## monoclinic SnSiS2Se2 (space group Pm, no. 6), neutral V_{S} (next to 2 Si and 1 Sn), pure-element reservoirs, 24-atom supercell
PBE+D3 results
formation energy: 1.3 eV

## cubic Zr8P7 (space group Fm-3m, no. 225), compare: mixture
RPBE results
V_RPBE: 19.69 Å^3/atom
ΔEf (RPBE): -1.249 eV/atom

## trigonal InGa3Se3S (space group P3m1, no. 156), uniaxial strain ε = +1.5% along [1-100]
PBE results
calculated minimum direct energy gap: 0.446 eV

## Ti2ZnB2 (space group P-6m2)
PBE results
formation energy from the elements: -0.7 eV/atom

## (100)-oriented zircon-type hafnium orthosilicate surface
r2SCAN results
E_surf: 1.2 J/m²

## monoclinic NaMoO3F (space group P2_1/m, no. 11)
HSE06 results
calculated Eg: 5.0 eV

## H-phase Ti2AlN, (0001) biaxial strain, ε = +1.2%
r2SCAN results
density of states within about 0.2 eV of the Fermi energy: 0.455 states/eV per atom
energy relative to the unstrained structure: 3.841 meV per atom
average of the two in-plane principal stresses (tension taken as positive): 4.023 GPa

## RbAsSe2 (space group P21/c)
r2SCAN+rVV10 results
V/N: 34 Å^3/atom
experiment: RbAsSe2 (C2/c): volume 32.94 Å³/atom (diffraction)

## rhombohedral Al4Sb3As (space group R3m, no. 160)
PBE results
formation energy from the elements: -0.2 eV/atom

## beta-cristobalite silicon dioxide (space group I-42d, no. 122), (001) biaxial strain, ε = +2%
HSE06@PBE results
calculated minimum direct energy gap: 7.508 eV
experiment: unstrained SiO2 (P42/mnm): optical gap 8.75 eV (single crystal, 290 K, optical absorption threshold)

## rhombohedral AlTiCN (space group R3m, no. 160)
PBEsol results
V/N: 9 Å^3/atom

## monoclinic Bi(IO3)2Br (space group C2, no. 5)
r2SCAN, averaged at 300 K results
⟨mh*⟩: 1.71 m_0

## cubic lithium sulphide, (110) biaxial strain, ε = +3%
PBEsol results
remark: doubtful
average nearest-neighbor distance: 2.458 Å
shortest center-to-vertex distance in the Li coordination polyhedron: 2.458 Å
first-shell Li bond distance (max.): 2.513 Å

## YB6 (space group Pm-3m), +4.5% biaxial strain in the (001) plane
PBEsol results
V/N: 11 Å^3/atom

## rhombohedral rubidium hexafluorotantalate (RbTaF6) (space group R-3, no. 148)
r2SCAN results
net magnetic moment μ: 0.0 μ_B/atom

## tetragonal SnNbGe2 (space group P-4m2, no. 115)
PBE results
frequency of the lowest Γ-point optical mode (negative values denote imaginary frequencies): 19.05 cm⁻¹